Computed values

formula	space group	case	theory	remark	result	lab value
InTi<sub>3</sub>S<sub>6</sub>	#164	-	r²SCAN+rVV10	-	unscreened plasma energy of free electrons 2.62 eV; least unscreened plasma energy over polarisations 0.59 eV; lowest plasmon 7.64 eV; sunlight absorbed by an opaque piece 60 %; daylight through a 10 nm film 36 %; width of hyperbolic range 0.00 eV	-
InAsSe	#62	-	r²SCAN+SOC	The undoped crystal's own electrons and holes change the coefficient by 10 μV/K or more up to 10¹⁸ per cm³ at 900 K, and the second set's often at heavier doping and lower temperature too. Those values hang on the gap, and on giving electrons and holes the same relaxation time. r2SCAN usually makes a gap too narrow. HSE06 gives these bands a gap of 1.22 eV	undoped conductivity over relaxation time (b, 600 K) 0.0016 ×10¹⁸ per Ω m s; undoped conductivity over relaxation time (b, 900 K) 0.065 ×10¹⁸ per Ω m s; undoped conductivity over relaxation time (c, 600 K) 0.0011 ×10¹⁸ per Ω m s; undoped conductivity over relaxation time (c, 900 K) 0.037 ×10¹⁸ per Ω m s	-
Y<sub>6</sub>PtO<sub>12</sub>	#148	-	HSE06	-	theoretical band gap 0.8 eV	-
Li<sub>2</sub>Nb<sub>3</sub>O<sub>3</sub>	#12	-	r²SCAN	-	net magnetic moment 0.0 μB per atom	-
UIBr<sub>2</sub>	#63	-	r²SCAN+rVV10	-	electron mass within layers 0.42 m_e; electron density of states mass 0.42 m_e; effective density of conduction states at 300 K 6.8e+18 per cm³; distance to the next conduction band of its spin 0.34 eV; distance to the conduction bottom of the other spin 0.61 eV; hole mass 2.0 m_e	-
CaCdSn	#189	-	Meep, on r²SCAN	-	wire-grid extinction ratio at 193 nm 7.9 dB; wire-grid transmittance at 193 nm 24 %	-
CsUOsO6	Imma	-	r²SCAN	-	mean spins with what they induce (Os) 2.26 μB	-
PbMg(SO<sub>4</sub>)<sub>2</sub>	#12	-	HSE06	-	theoretical band gap 6.2 eV	-
La<sub>3</sub>Ni<sub>7</sub>Ga<sub>2</sub>	#166	-	r²SCAN	-	permittivity at 633 nm (ε1) -2.3; permittivity at 633 nm (ε2) 22	-
Hf<sub>2</sub>TiO<sub>6</sub>	#60	-	HSE06	-	theoretical band gap 5.1 eV	-
YHfNi	#129	-	r²SCAN	-	colour CIELAB (L*) 74; colour CIELAB (a*) 4; colour CIELAB (b*) 0.00; colour CIELAB (C*) 4	-
Ba<sub>4</sub>SiGeO<sub>8</sub>	#31	at p = 8 GPa	r²SCAN	-	lowest optical phonon at the zone centre (negative if imaginary) 63.37 cm⁻¹	-
Sc<sub>3</sub>ZrCo	#12	-	r²SCAN	-	site moments (Zr) 0.05 μB; site moments (Co) 0.07 μB	-
TlAg<sub>2</sub>MnBr<sub>6</sub>	#146	-	r²SCAN+U+rVV10	-	states at the Fermi level 0.49 per eV per atom	-
TlNbO4	P2/c	-	r²SCAN	-	bulk over shear modulus 3.08; longitudinal sound speed 5.25 km/s; transverse sound speed 2.50 km/s; mean sound speed 2.81 km/s; Debye temperature 357 K; minimum lattice thermal conductivity 1.0 W/(m K)	-
KAlBr<sub>4</sub>	#52	-	r²SCAN+rVV10	-	rms displacement along one axis at 298 K (K) 0.189 Å; rms displacement along one axis at 298 K (Al) 0.160 Å; rms displacement along one axis at 298 K (Br) 0.191 Å	-
YSc<sub>3</sub>Sb<sub>3</sub>Te	#74	-	r²SCAN	-	density of states within about 0.4 eV of the Fermi level 0.352 states/eV per atom; energy relative to the Amm2 order 14.09 meV/atom	-
AgAuSb<sub>4</sub>	#14	-	HSE06	-	theoretical band gap 0.0 eV	-
VC	#123	-	r²SCAN	-	formation energy -0.4 eV per atom	VC (NaCl type, Fm-3m): formation enthalpy = -100.9 kJ/mol, or -0.5229 eV/atom
Ca5Zr3F22	P21212	-	r²SCAN	-	energy above hull 0.0 meV/atom; cohesive energy 5.74 eV/atom; density 4.06 g/cm³	-
LaC<sub>6</sub>N<sub>9</sub>	#63	-	r²SCAN	-	rms displacement at 298 K (N, a) 0.136 Å; rms displacement at 298 K (N, b) 0.171 Å; rms displacement at 298 K (N, c) 0.174 Å	-
LaAl<sub>4</sub>	#139	-	PET-OMAD-S (machine-learned potential)	-	formation energy -0.2 eV per atom	LaAl4 (β'): formation enthalpy = -176 kJ/mol, or -0.365 eV/atom
Ca6Ga2Sb	Immm	-	r²SCAN	-	net spin moment (with spin-orbit coupling) 1.13 μB per formula unit	-
In<sub>2</sub>Te<sub>3</sub>	#12	-	r²SCAN+rVV10	-	reflectance (450 nm) 45 %; reflectance (550 nm) 42 %; reflectance (633 nm) 39 %; reflectance (650 nm) 39 %	-
AgInSeS	#9	point defect N<sub>Se</sub>	r²SCAN+rVV10 with HSE06 band edges	-	zero phonon line (electron capture at charge 0) 0.74 eV; relaxation energy (electron capture at charge 0) 0.15 eV; mean phonon energy (electron capture at charge 0) 34 meV; lower bound on the Huang Rhys factor (electron capture at charge 0) 4.5; classical barrier to nonradiative capture (electron capture at charge 0) 0.56 eV; emission peak if radiative (electron capture at charge 0) 0.58 eV	-
Ag<sub>2</sub>CuO(SeO<sub>3</sub>)	#11	-	r²SCAN+rVV10	-	net magnetic moment 0.0 μB per atom	-
KLiTiSe3	C2/c	-	r²SCAN+rVV10	-	theoretical band gap 0.9 eV	-
NaEuCl<sub>4</sub>	#13	-	r²SCAN+rVV10 shifted to the HSE06 gap	-	refractive index at long wavelengths 1.82; electronic permittivity 3.32; refractive index at 589 nm 2.33; birefringence at long wavelengths 0.167; birefringence at 589 nm 0.535; onset of direct absorption at 1 per μm 2.07 eV	-
MgZn2Hg3S5Se	Cm	-	PBEsol	-	bulk modulus 63 GPa	-
Ca<sub>2</sub>SbSe	#12	-	r²SCAN+rVV10	-	interband ε2 (3 eV) 3.4; interband ε2 (5 eV) 6.7	-
Ti<sub>4</sub>SiN<sub>3</sub>	#164	-	r²SCAN	-	shear modulus 152 GPa; Young's modulus 376 GPa	-
orthorhombic ZnGeN<sub>2</sub>	#33	-	HSE06	-	theoretical band gap 3.3 eV	band gap = 3.4 eV (beta-NaFeO2-type orthorhombic, powder, UV-vis diffuse reflectance)